Calculated properties

- Zn11IrY (space group C2/m): DFT (r2SCAN) average Bader charge of Y 1.67 e, average Bader charge of Ir -1.33 e, average Bader charge of Zn -0.03 e
- CsTa3O12Se2 (space group P-3m1): B3LYP mean atomic volume 16.6 Å^3/atom; vs expt.: volume = 15.47 Å³/atom (293 K, diffraction)
- ScYO2Se (space group P21/m): DFT (r2SCAN) electron Fröhlich coupling constant 2.22, electron polaron binding energy 105 meV, e⁻ polaron eff. mass 1.3 m_e, Fröhlich α (holes) 2.50, Eb (hole polaron) 120 meV, effective LO phonon energy ħω_LO 46 meV
- C4H10O (space group P1): rVV10 electron effective mass m* 1.89 m_e
- C20H28N4NiO14 (space group P-1): r²SCAN+rVV10 convex hull distance ΔE_hull 121 meV atom⁻¹, E_coh 4.81 eV/atom, volumetric mass density 1.76 g/cc
- Zn on BAs(110): DFT (r2SCAN) specific interface energy γi 1.01 J/m2
- V2TiB6 (space group P6/mmm): DFT (r2SCAN) B–B nearest-neighbor distance 1.71 angstrom, V–B nearest-neighbor distance 2.31 angstrom, Ti–B nearest-neighbor distance 2.32 angstrom
- Ag8GeS6 (space group Pna21), Cl at the S position, Wyckoff 4a (0.12, 0.27, -0.01), at the chemical potential limit that most favors the defect: r²SCAN with HSE06 band edges formation energy at the VBM for charge state +1 -0.43 eV, formation energy at the VBM for charge state 0 1.09 eV, formation energy at the VBM for charge state -1 3.20 eV
- Rh8Sc (space group I4/mmm): DFT (r2SCAN) imaginary dielectric function ε2 (interband only) at 0.5 eV 215, imaginary dielectric function ε2 (interband only) at 0.75 eV 115, imaginary dielectric function ε2 (interband only) at 1 eV 74, imaginary dielectric function ε2 (interband only) at 1.25 eV 57, imaginary dielectric function ε2 (interband only) at 1.5 eV 45, imaginary dielectric function ε2 (interband only) at 2 eV 26
- PdCa2 (space group Pnma): DFT (r2SCAN) calculated band gap 0.00 eV
- Na2CsSbO4 (space group I-42m): DFT (r2SCAN) convex hull distance ΔE_hull 75 meV atom⁻¹, E_coh 3.81 eV/atom, volumetric mass density 4.17 g/cc, formation energy per atom including spin-orbit coupling -1.711 eV/atom
- HfMgLi2S4 (space group C2/m), temperature: 300: r²SCAN+rVV10 c-axis phonon thermal conductivity κph at T = 300 K (Boltzmann transport equation, r²SCAN meta-GGA) 2.27 W/m·K
- La2(C3H2O6)3·6H2O (space group R32): r²SCAN+rVV10 constant-volume specific heat capacity at 298 K 0.818 J/(g K)
- KI (space group Fm-3m): rVV10 enthalpy of formation -1.52 eV/atom; vs expt.: formation enthalpy = -327.6 kJ/mol, or -1.698 eV/atom (NaCl type, 298 K)
- NiPtCo2 (space group P4/mmm), -2.4% isotropic strain within the (001) plane: DFT (PBEsol) calculated band gap 0.00 eV
- In5Mn2Ti4 (space group P2/m): DFT (r2SCAN) C44 60.2 GPa, C55 46.7 GPa, C66 63.9 GPa, C15 -18.1 GPa, C25 6.3 GPa, C35 -0.5 GPa
- ordered Ba0.5Sr0.5 (space group P-3m1): DFT (r2SCAN) mean atomic volume 61.3 Å^3/atom
- Na4OBr2 (space group I4/mmm): DFT (r2SCAN) avg. Bader vol. (Na) 9.6 Å³, avg. Bader vol. (O) 21.0 Å³, avg. Bader vol. (Br) 45.0 Å³
- Sr3GeN3(11-23) surface (space group R-3): DFT (r2SCAN) surface energy γ 0.86 J/m2
- NiSr2TeO6 (space group I4/m): r²SCAN+U electron effective mass m* 0.40 m_e
- WCrAsO (space group P4/nmm): DFT (r2SCAN) enthalpy of formation -0.85 eV/atom
- C5H5O4Cl (space group P-1): hybrid DFT (HSE06) calculated band gap 4.69 eV
- ordered Mg0.4Cd0.4Zn0.2S (space group R3m): MACE-MPA-0 (machine-learned potential) mean atomic volume 18.8 Å^3/atom
- W3Ta2C2N3 (space group Amm2), -4.5% isotropic strain within the (010) plane: DFT (r2SCAN) (remark: doubtful: the k-mesh, or the interpolation on it, may be too coarse) N(E) within ~0.2 eV of EF 0.173 states/eV per atom
- SiC (space group F-43m), Ar migration by the interstitial mechanism, 3C, charge 0: DFT (r2SCAN) migration barrier in all three dimensions 1.81 eV
- Sn2In3NiY3(10-10) surface (space group P-62m), 19.5-Å-thick slab: DFT (r2SCAN) mean nearest-neighbor separation 2.856 angstrom, slab thickness d between the centres of the outermost atoms 17.70 angstrom, shortest interatomic distance d_min 2.700 angstrom
- AuAgLa (space group Immm): DFT (r2SCAN) plasma energy 4.51 eV, rms band velocity at the Fermi level 5.11 ×10⁵ m/s, bulk resistivity × electron mean free path 13.5 ×10⁻¹⁶ Ω m², lowest Drude plasma frequency 3.67 eV, Drude plasma energy (maximum over directions) 5.04 eV, product of resistivity and electron mean free path along the most favourable axis 10.9 ×10⁻¹⁶ Ω m²
- 3R-ZrCl2: r²SCANh calculated minimum vertical gap between the valence and conduction bands 2.09 eV
- Ir2Nb3Ti3 (space group Pmm2): hybrid DFT (HSE06) θD from elastic constants 359.9 K
- CdC2H3PO3·H2O (space group Pmn21): r²SCAN+rVV10 per-atom electron population of the occupied P(3p) states 1.3, centroid of the occupied P 3p PDOS (E_VBM = 0) -5.02 eV, per-atom electron population of the occupied O(2p) states 5.1, centroid of the occupied O 2p PDOS (E_VBM = 0) -3.03 eV
- Co3CeB2 (space group P6/mmm): BLYP longitudinal sound speed 6.22 km s⁻¹, S-wave velocity VS 3.43 km s⁻¹, ΘD 502 K; vs expt.: Debye temperature = 278 K (calorimetric, specific heat)
- ferroelectric orthorhombic HfO2, Ti at the Hf position complexed with Al at the Hf position: PBE0 acceptor level (0/1-) above Ev 1.41 eV, double acceptor level (1-/2-) above Ev 4.41 eV, triple acceptor level (2-/3-) above Ev 5.71 eV